Computed values

| formula | space group | system | theory | remark | result | measured |
|---|---|---|---|---|---|---|
| Pd2AuZn5 | I4/mmm, No. 139 | - | r²SCAN | - | imaginary dielectric function ε_2 (interband only) at 0.5 eV 186; imaginary dielectric function ε_2 (interband only) at 0.75 eV 61; imaginary dielectric function ε_2 (interband only) at 1 eV 32; imaginary dielectric function ε_2 (interband only) at 1.25 eV 18; imaginary dielectric function ε_2 (interband only) at 1.5 eV 11; imaginary dielectric function ε_2 (interband only) at 2 eV 4.9 | - |
| Li4CaIn8 | I4/mmm, No. 139 | - | r²SCAN | - | heat of formation -0.34 eV/atom | - |
| Ga2S2Te | I4_1md, No. 109 | - | HSE | - | computed max. energy gap near E_F 3.056 eV; computed electronic gap between occupied and empty levels 3.056 eV | - |
| AgFeF5 | C2/c | - | HSE | - | computed band gap 2.95 eV | - |
| ScNi2/Ge(110) stack | - | - | r2SCAN with HSE06 band edges | this method failed its lab check | n-type Schottky barrier height 0.57 eV; p-type Schottky barrier height 0.08 eV | - |
| GeS2 | P4_2/nmc, No. 137 | P atom occupying a S lattice site | r2SCAN+rVV10 with HSE06 band edges | - | photoluminescence linewidth at 300 K for recombination of a valence-band hole with the defect in charge state -1 0.36 eV | - |
| non-crystalline In0.55Si0.25Al0.13Zn0.07O1.59 | - | - | r2SCAN+rVV10 | a learned potential made the glass | density ρ 5.18 g/cm^3 | - |
| ordered RuTe1.5Se0.5 | Pm, No. 6 | - | r2SCAN+rVV10 | - | average Bader volume per Ru atom 16.1 Å³; average Bader volume per Te atom 27.7 Å³; average Bader volume per Se atom 23.2 Å³ | - |
| hexagonal La2O2S | P-3m1 | - | optB86b-vdW | - | heat of formation -3.33 eV/atom | formation enthalpy -1724 kJ/mol, or -3.573 eV/atom (powder, average of compiled experimental values) |
| LaHfPt2Al | I-4m2, No. 119 | - | r²SCAN | - | shear modulus of elasticity 27.2 GPa; tensile modulus 76.2 GPa; Poisson coefficient 0.40; density ρ 11.5 g/cm^3; bulk modulus B 126 GPa; universal anisotropy factor A_U 0.51 | - |
| Mn3GeN | Pm-3m, No. 221 | - | r²SCAN | - | Fermi-level density of states 0.43 per eV per atom | - |
| SrCuSbSe3 | P21/m | - | r2SCAN+rVV10 | - | compression modulus 49 GPa | - |
| ordered Mg0.2Cd0.8O | I4/m, No. 87 | - | r2SCAN shifted to the HSE06 gap | - | computed absorption threshold measured from the band-gap energy 1.38 eV; threshold energy for direct absorption of 10 per micrometer 3.21 eV; direct-transition absorption coefficient α(589 nm) 0.00 per μm; photovoltaic efficiency limit of a 0.5 μm film from direct optical transitions 3.5 % | - |
| AgAlS2 | Pna2_1, No. 33 | - | HSE | - | lattice constant a 6.627 Å; cell parameter along the b axis 8.033 Å; cell length c 6.459 Å; density ρ 3.844 g/cm^3; avg. NN distance r_NN 2.329 Å; shortest bond length from Ag to its first coordination sphere 2.557 Å | AgAlS2 (chalcopyrite, I-42d): density 3.94 g/cm³ |
| PrYAl6 | P-6m2, No. 187 | - | r²SCAN | - | compression modulus 71 GPa | - |
| SrCu3In3 | Pmmn | - | r²SCAN | - | atomic volume 20.3 A^3/atom | - |
| ZrCuZn2 | F-43m, No. 216 | - | r²SCAN | - | computed band gap 0.00 eV | - |
| Nd3Si2S8I | C2/c | at 600 K | r²SCAN | - | lattice thermal conductivity 0.59 W/(m·K); lattice contribution to thermal conductivity in the isotopically pure limit 0.60 W/(m·K); lattice thermal conductivity at a grain size of 100 nm 0.55 W/(m·K); thermal diffusivity due to phonons 0.36 mm²/s; C_V/V 1.66 MJ/(m³ K); heat-capacity-weighted relative anharmonic linewidth (% of phonon frequency) 5.7 | - |
| half-Heusler GdPtBi | - | - | r2SCAN+rVV10 | - | mean atoms-in-molecules (AIM) charge on Gd 1.61 e; mean atoms-in-molecules (AIM) charge on Pt -1.43 e; mean atoms-in-molecules (AIM) charge on Bi -0.18 e | - |
| Pt4Cu3 | R3, No. 146 | -0.5% uniaxial strain along [1-100] | r²SCAN | - | atomic volume 13.9 A^3/atom | - |
| Sc2MgGeC | P4/mmm, No. 123 | - | r²SCAN | - | resistivity–mean free path product along the worst axis 85.7 ×10⁻¹⁶ Ω m² | - |
| α-CaF2(111)/orthorhombic Cs2S3(110) junction | - | - | r2SCAN+rVV10 | - | interface separation energy 0.275 J/m^2; shortest interatomic distance across the interface 2.82 Å; interfacial dipole shift 0.367 eV | - |
| Sc4Ga2O | - | slab model of the (100) surface, about 8 Å thick (on the ordered crystal's own axes), with Lu for the outermost Sc | HSE | - | computed band gap 0.00 eV | - |
| HgAl2Te4 | I-4, No. 82 | at 600 K | r2SCAN+rVV10 | - | lattice thermal conductivity 0.88 W/(m·K); lattice contribution to thermal conductivity in the isotopically pure limit 0.89 W/(m·K); lattice thermal conductivity at a grain size of 100 nm 0.60 W/(m·K); thermal diffusivity due to phonons 0.70 mm²/s; C_V/V 1.27 MJ/(m³ K); heat-capacity-weighted relative anharmonic linewidth (% of phonon frequency) 3.3 | - |
| Nb2V3W6 | C2/m | - | r²SCAN | - | atomic volume 15.6 A^3/atom | - |
| Ca3Ir2Ga2 | Pbcm, No. 57 | - | r²SCAN | - | resistivity–mean free path product along the worst axis 56.9 ×10⁻¹⁶ Ω m² | - |
| Sc3GaN | Pm-3m, No. 221 | - | r²SCAN | - | heat of formation -1.29 eV/atom | - |
| CuAl2S4 | P-42m, No. 111 | - | HSE | - | computed spin-resolved band gap (one channel) 4.00 eV | - |
| (0 0 1)-oriented NbI2Cl2 surface | Immm, No. 71 | - | r2SCAN+rVV10 | - | surface formation energy 0.17 J/m^2 | - |
| Sr2MgBiP | Cmc2_1, No. 36 | - | r²SCAN | - | density ρ 4.664 g/cm^3; avg. NN distance r_NN 2.866 Å; lattice constant a 4.534 Å; cell parameter along the b axis 16.96 Å; cell length c 8.139 Å; average distance d_avg from Bi to the 2 nearest atoms 3.055 Å | - |
| KRuO3 | Pm-3m, No. 221 | - | PBEsol+DMFT | - | long-time d-shell moment in the paramagnet (maximum over sites) 0.707 μB; largest instantaneous d-shell magnetic moment 1.790 μB; m*/m_band 1.576 | - |
| Rb4OBr2 | I4/mmm, No. 139 | - | r2SCAN+rVV10 | - | electron eff. mass (ab plane) 0.40 m_e; effective mass of electrons along the crystallographic c axis 0.45 m_e | - |